Simulation summary

* cubic double perovskite Ba2MgWO6: BLYP volume 14.2 A^3/atom; vs expt.: volume = 13.32 Å³/atom (diffraction)
* intermetallic NaLiAu (Imma, orthorhombic): r2SCAN volume 19.4 A^3/atom
* copper manganese telluride Cu2Mn4Te5 (C2, monoclinic): r2SCAN volume 27.6 A^3/atom
* chromium iodide CrI2 (C2/m, monoclinic): r2SCAN+rVV10 volume 32.5 A^3/atom; vs expt.: CrI2 (Cmc21): volume = 33.43 Å³/atom (diffraction)
* Pb4SeBr6 (Imm2): r2SCAN+rVV10 volume 30.6 A^3/atom
* intermetallic MgZn12 (R-3, rhombohedral): r2SCAN volume 14.7 A^3/atom
* NpSbTe (P4/nmm, tetragonal): r2SCAN volume 29.5 A^3/atom
* intermetallic PtCuAl3 (P3m1, trigonal): PW91 volume 16.0 A^3/atom
* TiSiC2 (P-4m2, tetragonal): LDA volume 11.4 A^3/atom
* Al2BAs3 (P3m1): PET-MAD-S 1.6 (machine-learned potential) volume 19.9 A^3/atom
* tiemannite (HgSe): PBEsol volume 29.0 A^3/atom; vs expt.: volume = 28.15 Å³/atom (diffraction)
* lithium iron fluoride LiFeF3 (P1, triclinic): r2SCAN volume 10.7 A^3/atom